At the PBEsol, harmonic level, PdCuSn2 (P-3m1) shows an upper bound over lower bound of the lowest phononic bandgap from DFT-PBEsol (taken as 1 without a gap) of 1, an E_ZPE from PBEsol phonons of 23.8 meV atom⁻¹ and a harmonic lattice entropy at 298 K from PBEsol phonons of 158.4 J/(mol K).
At the PET-OMAD-S (machine-learned potential) level, 2H-ZnS (at 5 GPa) shows a minimum optical phonon frequency ω_min at the Γ point (imaginary modes negative) of 62.90 cm⁻¹, a mean linear thermal expansivity at room temperature of 3.998 ×10⁻⁶ K⁻¹, a CTE perpendicular to c at room temperature of 1.569 ×10⁻⁶ K⁻¹, a linear thermal expansion coefficient parallel to the c axis at room temperature of 8.855 ×10⁻⁶ K⁻¹, a Grüneisen γ(300 K) of 0.582 and an isobaric heat capacity at room temperature of 44.28 J/(mol K). As measured, ZnS (F-43m) at ambient pressure has a heat capacity of 46 J/(mol K) (298.15 K, evaluated table of thermochemical data). As measured, ZnS (phase not stated) at ambient pressure has a Grüneisen parameter of 0.63 (298 K). As measured, ZnS (wurtzite 2H, P63mc) at ambient pressure has a linear thermal expansion coefficient of 6.2 10⁻⁶/K (298 K, average coefficient).
At the PBEsol+Gutzwiller level, Tc (P-3m1) shows a DFT+Gutzwiller mass renormalization of 1.07, a Gutzwiller linear specific-heat coefficient γ per f.u. of 2.7 mJ/(mol K²) and a Gutzwiller rms local moment √⟨m_z²⟩ at the most magnetic site of 1.70 Bohr magnetons. Experimentally, Tc (P63/mmc) has a Sommerfeld coefficient of 4.84 mJ/(mol K²).
At the PET-OMAD-S (machine-learned potential) level, trigonal Cd₂ZnS₃ (P3m1) shows a minimum optical phonon frequency ω_min at the Γ point (imaginary modes negative) of 37.78 cm⁻¹, a mean linear thermal expansivity at room temperature of 4.869 ×10⁻⁶ K⁻¹, a Grüneisen γ(300 K) of 0.555, an isobaric heat capacity at room temperature of 138.30 J/(mol K) and an entropy at 298.15 K of 206.70 J/(mol K).
At the PET-OMAD-S (machine-learned potential) level, rock-salt KCl shows a mean linear thermal expansivity at room temperature of 40.18 ×10⁻⁶ K⁻¹, a Grüneisen γ(300 K) of 1.633, an isobaric heat capacity at room temperature of 51.50 J/(mol K) and an entropy at 298.15 K of 84.28 J/(mol K). Experimentally, it has a linear thermal expansion coefficient of 38 10⁻⁶/K (from volume expansion, one third of beta), a Grüneisen parameter of 1.6 (298.15 K, thermodynamic), a heat capacity of 51.3 J/(mol K) (298.15 K, evaluated compilation) and a standard entropy of 82.59 J/(mol K) (298.15 K).
According to self-consistent phonons (a learned potential corrected by r2SCAN, on DFT's structure as the potential relaxed it when warm), triclinic Cu₂In₃Si₆As₉ (P1) (temperature: 300) has a SCPH phonon free energy at room temperature using a machine-learned potential corrected to r2SCAN of -9.4 meV atom⁻¹, a SCPH vibrational entropy S_vib at room temperature (r2SCAN-corrected potential) of 612 J/(mol K), a lowest temperature of dynamical stability from SCPH with an r2SCAN-corrected MLIP of 0.0 K and an anharmonicity score at room temperature for classical nuclei from SCPH with an r²SCAN-corrected ML potential of 0.19.
According to r2SCAN+rVV10, harmonic, HgAu2Se2 (C2/m) has a band-edge frequency ratio f_upper/f_lower of the first phononic bandgap calculated with r2SCAN (1 if no gap exists) of 1.47, a r2SCAN zero-point vibrational energy of 21.0 meV atom⁻¹ and a r2SCAN vibrational entropy at 298 K of 246.0 J/(mol K).
According to PBEsol, tetragonal YPd₂Si₂ (I4/mmm) has a minimum optical phonon frequency ω_min at the Γ point (imaginary modes negative) of 110.3 cm⁻¹, a mean linear thermal expansivity at room temperature of 10.61 ×10⁻⁶ K⁻¹, a Grüneisen γ(300 K) of 1.964, an isobaric heat capacity at room temperature of 117.35 J/(mol K) and an entropy at 298.15 K of 152.80 J/(mol K).